Computed values

BaTiF6 in R-3m, +1.2% uniaxial strain along [11-20]
functional: r2SCAN
length of lattice vector a: 7.407 Å
cell length c: 7.210 Å
volumetric mass density: 4.317 g/cm3
mean distance to the closest neighbouring atom: 1.983 Å
shortest bond length from Ti to its first coordination sphere: 1.871 Å
longest Ti–X distance (X = first-shell neighbor): 1.873 Å
lab value: unstrained BaTiF6 (R-3m): a = 7.368, c = 7.252 Å (single crystal, single-crystal X-ray diffraction)

AuFO2 in C222_1, no. 20
functional: r²SCAN+rVV10
remark: has imaginary modes
phonon ω_min (imaginary modes negative): -27 1/cm
phonon cutoff frequency: 1108 1/cm

Br4CuNaRb in P-1, no. 2
functional: r²SCAN+rVV10
net magnetic moment μ: 0.00 μB/atom

AlFeW in I4mm, no. 107
functional: r2SCAN
Néel point: 396 K
magnetic transition temperature (MFA): 722 K
ΘCW: -516 K
total magnon bandwidth W_mag: 343 meV

IrO2 in P42/mnm, at 600 K
functional: r2SCAN
median group velocity vg of the heat carriers in the direction of maximum thermal conductivity: 3.0 km/s
median lifetime of phonons carrying heat along the best-conducting direction: 17 ps

NaLiAlTi(PO4)3 in C2
functional: r2SCAN
energy above the convex hull: 14 meV/atom
E_coh: 5.65 eV/atom
volumetric mass density: 2.92 g/cm3

Tl2Pb(SeO4)2 in R-3m
functional: r²SCAN+rVV10
lead 6p occupation number per atom: 0.8
centroid of the occupied Pb 6p PDOS (E_VBM = 0): -3.30 eV
selenium 4p occupation number per atom: 1.4
centroid of the occupied Se 4p PDOS (E_VBM = 0): -5.60 eV
oxygen 2p occupation number per atom: 4.8
centroid of the occupied O 2p PDOS (E_VBM = 0): -2.55 eV

ScInGaAl in Pmmm
functional: PBEsol
Debye temperature from elastic constants: 342.1 K

TiPdPtGa in I-4m2
functional: r2SCAN
reflectance at 450 nm: 49 %
reflectance at 550 nm: 51 %
reflectance at 633 nm: 51 %
reflectance at 650 nm: 53 %

CaFHO in Pmn2_1, no. 31
functional: r2SCAN
⟨V_Bader⟩(Ca): 12.0 Å3
⟨V_Bader⟩(O): 18.2 Å3
⟨V_Bader⟩(H): 2.1 Å3
⟨V_Bader⟩(F): 16.2 Å3

KInC2O6 in R-3, +1.6% biaxial strain in the (0001) plane
functional: LDA
mean atomic volume: 12.6 Å³/atom

BiO3Y in R3c, no. 161, electrons as charge carriers
functional: HSE06 with spin–orbit coupling
Seebeck coefficient S at T = 900 K and doping concentration 1e+18 cm⁻³: -711 μV/K
Seebeck coefficient S at T = 900 K and doping concentration 1e+19 cm⁻³: -513 μV/K
Seebeck coefficient S at T = 900 K and doping concentration 1e+20 cm⁻³: -316 μV/K
Seebeck coefficient S at T = 900 K and doping concentration 1e+21 cm⁻³: -135 μV/K

Ge3Lu5O in I4/mcm, no. 140
functional: r2SCAN
g(EF): 0.42 per eV per atom

Pd5Sn in C2, no. 5
functional: PBEsol
remark: doubtful: it relaxed to a cell whose proportions differ from the given one's by over 8%
bulk modulus K: 188 GPa

CaAgF3 in Pnma, (010) surface, ending in AgF over F, from the bulk band edges
functional: HSE06
surface EA: 3.26 eV

olivine-type GeNaO4Sm
functional: r2SCAN
mean atomic volume: 14.5 Å³/atom
lab value: GeNaO4Sm (Pna21): volume 14.31 Å³/atom (diffraction)

Cr4CuNiSe8 in F-43m, no. 216
functional: r2SCAN
EFG tensor eigenvalue Vzz for Cu: 0.00 ×10²¹ V/m²
EFG tensor eigenvalue Vzz for Ni: 0.00 ×10²¹ V/m²
EFG tensor eigenvalue Vzz for Cr: -0.28 ×10²¹ V/m²
EFG asymmetry (Cr): 0.00
unsigned quadrupole coupling constant (QCC) of Cr: 1.02 MHz
highest Cr NQR frequency: 0.512 MHz

Ta2O5 on GaN(0001)
functional: r²SCAN with dielectric-dependent hybrid r²SCAN band edges
remark: a learned potential made the glass; doubtful; this method failed its lab check
VBO (semiconductor relative to the insulator): 0.90 eV

Ag2MnPd9 in P4/mmm, no. 123
functional: r2SCAN
EFG tensor eigenvalue Vzz for Mn: -0.38 ×10²¹ V/m²
EFG asymmetry (Mn): 0.00
unsigned quadrupole coupling constant (QCC) of Mn: 3.05 MHz
highest Mn NQR frequency: 0.914 MHz
EFG tensor eigenvalue Vzz for Ag: 0.37 ×10²¹ V/m²
EFG asymmetry (Ag): 0.00

GaAl5 in Cmmm
functional: r2SCAN
bulk modulus K: 87 GPa

Bi4Ca3Sc2 in C2/m, no. 12
functional: r²SCAN+rVV10
3d-projected local density of states at the Fermi level per eV per calcium atom: 0.046
3d-projected local density of states at the Fermi level per eV per scandium atom: 0.33
6s-projected local density of states at the Fermi level per eV per bismuth atom: 0.001
6p-projected local density of states at the Fermi level per eV per bismuth atom: 0.025

non-crystalline Zr33.33O66.67, Fe incorporated on the Zr site, site-to-site average
functional: HSE06
remark: this method missed its lab check; a learned potential made the glass
vertical CTL (-1 → -2) vs. VBM: 4.39 eV
vertical trap depth below the conduction band edge for q = -1 → -2: 0.82 eV
vertical CTL (-2 → -1) vs. VBM: 2.26 eV
vertical trap depth below the conduction band edge for q = -2 → -1: 2.95 eV

NiRhSr in Imma, no. 74
functional: r2SCAN
slope of ln(magnetic moment) vs. ln(volume): 6.50
bulk modulus B: 97.1 GPa

WCr3Ir4 in I4/mmm
functional: r²SCAN with spin–orbit coupling
magnetic anisotropy energy density: -9.02 MJ/m³
MAE: -2.1 meV per magnetic atom

O8SrTe3 in P4_2/m, no. 84, O vacancy, Wyck. 8k, x/a = 0.19, y/b = 0.59, z/c = 0.19
functional: r²SCAN with HSE06 band edges
remark: further charges may be stable
(0/2+) transition level above the valence band: 1.44 eV
(0/2+) transition level below the conduction band: 2.28 eV

NiPd2Pt in P4/mmm, no. 123
functional: r2SCAN
μ_Ni: 1.11 Bohr magnetons
μ_Pd: 0.34 Bohr magnetons
μ_Pt: 0.19 Bohr magnetons

S5TiY2 in Pnma, no. 62
functional: r²SCAN shifted to the HSE06 gap
refractive index n (λ → ∞): 3.01
electronic contribution to the dielectric constant: 9.03
refractive index at 589 nm: 3.59
long-wavelength birefringence: 0.169
birefringence at a wavelength of 589 nm: 0.480
direct optical absorption onset E_onset at 1 μm⁻¹: 1.88 eV

α-Al2O3 in R-3c, Hf on Al's site next to N on O's site
functional: HSE06
metastable (2+/3+) triple donor level above the valence band: 0.41 eV
metastable (2+/3+) triple donor level below the conduction band: 7.70 eV

CoLa6Sn2 in Fm-3m, no. 225
functional: r2SCAN
ε1 at 633 nm: -0.23
imaginary part of the relative permittivity at 633 nm: 16

Ag3F7Pd in Cm, no. 8
functional: r²SCAN with spin–orbit coupling
r2SCAN Eg w/ SOC: 0.80 eV

strontium dioxide in I4/mmm, no. 139, non-spin-polarized
functional: r²SCAN+rVV10
volumetric mass density: 4.83 g/cm3
E_coh: 4.71 eV/atom
lab value: SrO2 (tetragonal, I4/mmm): density 4.71 g/cm³ (X-ray density)

GeO6SiSn in P312, no. 149
functional: r2SCAN
shortest Si–O bond length: 1.78 Å
shortest Ge–O bond length: 1.87 Å
shortest Sn–O bond length: 2.09 Å